Compound & Space group & Case & Theory & Remark & Result & experimental value \\
\hline
tetragonal V3Cr2Fe & P4/mmm, No. 123 & - & DFT-r2SCAN & - & net spin moment 0.2 μB per atom & - \\
cubic AgAl & Fd-3m, No. 227 & - & HISS & - & calculated VBM–CBM gap 0.0 eV & - \\
trigonal CsLiIn2I8 & P-3, No. 147 & - & r2SCAN+rVV10 & - & E_f -1.0 eV/atom & - \\
uvarovite garnet Ca3Cr2Si3O12 & - & - & r2SCAN+U & - & average Bader volume of Ca 11.0 Å3; average Bader volume of Cr 7.7 Å3; average Bader volume of Si 2.9 Å3; average Bader volume of O 13.3 Å3 & - \\
monoclinic La2CuIrO6 & C2/m, No. 12 & - & r2SCAN shifted to the HSE06 gap & - & index of refraction at 589 nm along a principal axis tilted 49° from a 2.38; n(589 nm) at 16° from c 3.26; index of refraction for b-polarized light (589 nm) 3.71 & - \\
orthorhombic GaAl2BAs4 & Pmm2, No. 25 & - & BEEF-vdW & - & effective mass of electrons 0.20 m0 & - \\
normal spinel Mg2TiO4 & - & substitutional Pr impurity at the Mg site (Pr_{Mg}) & r2SCAN with HSE06 band edges & further charges may be stable & emission FWHM at 300 K for hole capture in charge state 0 0.61 eV & - \\
tetragonal Ca5Mg3 & I4/mcm, No. 140 & - & DFT-r2SCAN & - & average Bader volume of Ca 21.0 Å3; average Bader volume of Mg 59.5 Å3 & - \\
YAgSnS3 & Pnma & - & DFT-r2SCAN & - & effective mass of electrons along the crystallographic c axis 0.58 m0; electron effective mass along a 1.5 m0; electron effective mass m_e* along the b direction 4.4 m0 & - \\
cubic Ba4TiP4 & P-43n, No. 218 & - & r2SCAN+rVV10 & - & bulk-to-shear modulus ratio 2.28; speed of sound (longitudinal) 4.14 km s⁻¹; transverse wave speed c_T 2.18 km s⁻¹; v_m 2.44 km s⁻¹; Θ_D 229 K; minimal lattice thermal conductivity (k_min) 0.47 W/(m·K) & - \\
triclinic K2CdCr2O8·2H2O & P-1, No. 2 & T = 300 K & DFT-r2SCAN & - & cubic-to-harmonic force ratio in percent at classical thermal displacements 18 & - \\
VPt2Al4 & R-3m & +3% uniaxial strain along [1-100] & DFT-r2SCAN & not the ground state; doubtful: the result may have an error that comes from the set-up or the analysis & largest local spin magnetic moment μ_spin 2.327 μB & - \\
orthorhombic BaZn2Si2O7 & Cmcm, No. 63 & (110) surface plane & r2SCAN+rVV10 & about 1.4 eV less on a face of like energy & surface semilocal EA 3.16 eV; surface ionisation energy I at the semilocal level 7.11 eV & - \\
orthorhombic Ac2Po3S2 & Cmcm, No. 63 & - & r2SCAN, from the Fermi surface & - & ⟨ħω_p⟩ 6.09 eV & - \\
tetragonal CaAuZn3 & I4mm, No. 107 & - & PET-OMat-S (machine-learned potential) & - & minimum optical phonon frequency ω_min at the Γ point (imaginary modes negative) 62.40 cm^-1 & - \\
Kr & Fm-3m & at 2 GPa & DFT-r2SCAN & - & median energy of optical excitations 13.38 eV & - \\
C8H23Cl2N3V & Cc & - & r2SCAN+rVV10 & - & site-resolved magnetic moment (V) 0.76 μB & - \\
tetragonal Rh3PtGa4 & I4/mmm, No. 139 & - & DFT-r2SCAN & - & real part ε_1 of the complex permittivity for 633 nm light 2.2; imaginary dielectric function ε_2(633 nm) 13 & - \\
MgV2O2F6 & P1 & - & r2SCAN+U & - & zz component of the Mg electric-field-gradient tensor in its principal axis system -1.03 ×10²¹ V/m²; EFG asymmetry parameter η at the Mg site 0.38; Mg quadrupolar coupling magnitude 4.95 MHz; max. NQR freq. (Mg) 1.45 MHz & - \\
trigonal Ba3HfTi2O9 & P-3m1, No. 164 & - & MACE-MPA-0 (machine-learned potential) & - & E_f -3.3 eV/atom & - \\
monoclinic GaPO4 & P21, No. 4 & - & r2SCAN shifted to the HSE06 gap & - & static refractive index n(0) 1.52; high-frequency dielectric constant 2.30; refractive index at a wavelength of 589 nm 1.53; long-wavelength birefringence 0.003; optical birefringence at 589 nm 0.003; Abbe number 75 & GaPO4 (P3121): electronic permittivity = 2.57 (optical); GaPO4 (cristobalite type): refractive index = 1.56 (at 589 nm) \\
tetragonal Sr2MgWO6 & I4/m, No. 87 & p-type transport & HSE06 + spin-orbit coupling & - & maximum power factor per unit relaxation time (PF/τ) at 300 K 29 ×10¹⁰ W/(m K² s); maximum power factor per unit relaxation time (PF/τ) at 600 K 55 ×10¹⁰ W/(m K² s); maximum power factor per unit relaxation time (PF/τ) at 900 K 67 ×10¹⁰ W/(m K² s) & - \\
monoclinic Sc2HfTiN4 & P2/m, No. 10 & - & DFT-HSE06 & - & calculated VBM–CBM gap 0.0 eV & - \\
AlGaN2(000-1) contacted by NiSi2 & - & - & DFT-r2SCAN & - & interface energy 1.06 J/m² & - \\